Formula  Symmetry  Case  Method  Remark  Result  experiment
hexagonal HfMoNbC  P6̄m2  -  GGA-PBEsol  without LO-TO splitting  highest Γ-point phonon frequency 641 cm-1  -
niobium-doped WS₂ with a dopant concentration of 10^20.38 cm⁻³, grown at 900 °C and anion share 0.75  -  -  Ours   (r2SCAN)  in holes, at the solubility limit  log10 of the doping limit in cm⁻³ 20.71  -
rocksalt LaTe  Fm3̄m  -  optB88-vdW  -  atomic volume 34.6 A^3/atom  volume 32.91 Å³/atom (diffraction)
hexagonal close-packed Y  -  -  GGA-PBEsol  without LO-TO splitting  highest Γ-point phonon frequency 154 cm-1  -
monoclinic FeO  C2/c  start: HSE06  DFT (HSE06)  -  HSE06 starting-point band gap for G0W0 2.28 eV  -
cubic CuBiCs₂Br₆  Fm3̄m  spin-restricted  r²SCAN  -  mass density 5.01 g/cm³; atomization energy per atom 2.82 eV per atom  -
TlPaO4  R-3m  -  r²SCAN  -  atomic volume 13.3 A^3/atom  -
WMoTe4  P-3m1  +1.5% biaxial strain in the (0001) plane, other dimensions held  HSE06@PBE  -  theoretical energy band gap 1.09 eV  -
orthorhombic AuY₂RbTe₄  Cmcm  -  HSE  -  theoretical energy band gap 1.36 eV  -
monoclinic Hf₂MgS₄  P2/m  -  r²SCAN  -  lowest plasma energy Ep over electric-field directions 2.06 eV; solar-weighted absorptance of a planar surface 57 %; −ε1/ε2 at 633 nm 0.00; optical reflectivity at a wavelength of 633 nm 19 %; T_vis (daylight, 10 nm thick film) 89 %; reflectivity difference ΔR between polarisations at λ = 633 nm 15 points  -
Sc₂SeTe₂  -  2D sheet  r²SCAN  -  ionization potential (IP) 5.68 eV  -
rhombohedral InNi₂SbO₆  R3  -  r2SCAN+U  -  theoretical energy band gap 2.34 eV  -
cubic Ti₂Co  Fm3̄m  -  PET-OMat-S (machine-learned potential)  -  frequency of the lowest Γ-point optical mode (negative values denote imaginary frequencies) 233.2 cm-1  -
tetragonal BNO₄  I4̄  -  PET-OMAD-S (machine-learned potential)  -  elastic stiffness c44 125.3 GPa; Poisson's ratio (Hill) 0.165; polycrystalline longitudinal sound velocity 9.317 km s⁻¹; polycrystalline transverse sound velocity 5.904 km s⁻¹; ΘD (elastic) 963.3 K  -
InGa3Sb3As  Cm  -  DFT-LDA  -  frequency of the lowest Γ-point optical mode (negative values denote imaginary frequencies) 37.68 cm-1  -
NaLaSb2  P4/nmm  element: Sb  r²SCAN  -  average screening contribution to the Sb 3d5/2 shift 0.19 eV  -
cubic Sc₂ZnS₄  Fd3̄m  -  DD-r2SCANH with spin-orbit coupling  -  excess of the smallest direct bandgap over the fundamental bandgap at the DD-r2SCANH level 0.00 eV  -
tetragonal AgYSb₂  P4/nmm  -  PBEsol with the coupling to phonons  -  electronic specific heat coefficient γ 3.87 mJ/(mol K²)  -
tetragonal Al₃NiRhRu  P4mm  -  GGA-PBEsol  -  heat of formation -0.83 eV per atom  -
hexagonal TiHfN₂  P6̄m2  in the unit cell of HfZrN₂  PET-OMAD-S (machine-learned potential)  -  frequency of the lowest Γ-point optical mode (negative values denote imaginary frequencies) 138.7 cm-1  -
trigonal Mn₂PN₃  P3₁  -  r2SCAN+rVV10  -  atomic volume 11.3 A^3/atom  -
CdI2-type HfS₂  -  2D sheet, 2L  DFT-LDA  -  cleavage energy Ecl 0.20 J m-2  -
marcasite RuP₂  -  neutral ruthenium monovacancy (V_{Ru}), supercell of 24 atoms, under ruthenium-rich conditions  GGA-PBE  -  energy of formation 4.31 eV  -
tetragonal FeCu₂SrO₄  P4₂/mmc  -  r2SCAN+U  -  mass density 5.93 g/cm³; E_compound − E_competing phases 166 meV/atom; N(EF) 0.13 per eV per atom  -